Computed values

Ag2CdGeS3Te (Pc); r2SCAN; volume: 24.9 Å³ per atom
RbPbAsO4 (P21/m, monoclinic); r2SCAN; volume: 19.5 Å³ per atom
BaRh2Sn2 (P21/c); r2SCAN; volume: 25.5 Å³ per atom
Be2Zn5S4Se3 (R3m, rhombohedral); r2SCAN; volume: 19.4 Å³ per atom
Cu2HgSiSeS3 (Cm, monoclinic); r2SCAN; volume: 19.9 Å³ per atom
CaMgCu17 (R3m, rhombohedral); r2SCAN; volume: 13.2 Å³ per atom
MnFe2Pt2Ni5 (P4/mmm, tetragonal), [100] axis strained uniaxially by +0.5%; CHGNet 0.3.0 (machine-learned potential); volume: 12.3 Å³ per atom
Au5Cu2 (C2/c, monoclinic); r2SCAN; volume: 16.0 Å³ per atom
La3Sn2Ga (P-3m1, trigonal); LDA; volume: 28.3 Å³ per atom
KZn4AsP2 (R-3m, rhombohedral); r2SCAN; volume: 20.6 Å³ per atom
ordered Rb0.5Li0.5GaH4 (R-3, rhombohedral); r2SCAN; volume: 13.8 Å³ per atom
ordered Sc0.5In0.25Ga0.25N (P3m1, trigonal); PBEsol; volume: 13.7 Å³ per atom
SrBiCoRuO6 (Pc); r2SCAN+U; volume: 12.4 Å³ per atom
Dy2InGe2 (P4/mbm, tetragonal); r2SCAN; volume: 22.5 Å³ per atom; vs experiment: volume 22.20 Å³/atom (120 K, diffraction)
La5CS4 (I4/m, tetragonal); MACE-MPA-0 (machine-learned potential); volume: 24.7 Å³ per atom
Rb2YScS4 (P-3m1, trigonal); r2SCAN; volume: 25.9 Å³ per atom
SrCaIrPtSn4 (Amm2, orthorhombic); SevenNet-l3i5 (machine-learned potential); volume: 24.3 Å³ per atom
CoNiPt (P21/m, monoclinic); r2SCAN; volume: 12.5 Å³ per atom
Sr2CuO3 (Immm, orthorhombic), [001] axis strained uniaxially by +1%; PBEsol; volume: 14.2 Å³ per atom; vs experiment: unstrained Sr2CuO3 (Immm): volume 14.54 Å³/atom (diffraction)
SnBr2I2 (C2/c, monoclinic), at a pressure of 1 GPa; rev-vdW-DF2; volume: 36.6 Å³ per atom
Ni2AuIn (P4/mmm, tetragonal); HSE06; volume: 14.4 Å³ per atom
RuCo3Ni4Ge4 (P3m1, trigonal); MACE-MPA-0 (machine-learned potential); volume: 12.0 Å³ per atom
CsAlS2 (C2/c, monoclinic), [010] axis strained uniaxially by +0.8%; MACE-MPA-0 (machine-learned potential); volume: 32.4 Å³ per atom
ordered ZnS0.4Se0.4Te0.2 (R3m, rhombohedral), -1.5% equibiaxial strain in (10-10); r2SCAN+D3(BJ); volume: 21.8 Å³ per atom
ZrCu2Sn (P63/mmc); MACE-MPA-0 (machine-learned potential); volume: 17.0 Å³ per atom
Zn2LaSi2 (P4/mmm, tetragonal); r2SCAN; volume: 18.7 Å³ per atom
CuAuZn4 (C2/m); r2SCAN; volume: 15.1 Å³ per atom
K2NaScI6 (R3, rhombohedral); r2SCAN+rVV10; volume: 39.8 Å³ per atom
CuGa0.25Fe0.75S2 (I-42d), random alloy; r2SCAN; volume: 18.2 Å³ per atom
W2IrCu (I4/mmm, tetragonal); PBEsol; volume: 14.2 Å³ per atom
ordered In0.5Al0.5As0.25P0.75 (P3m1, trigonal); LC-ωPBE; volume: 22.7 Å³ per atom
Rb2SiTeSeS (C2/m, monoclinic); r2SCAN+rVV10; volume: 34.9 Å³ per atom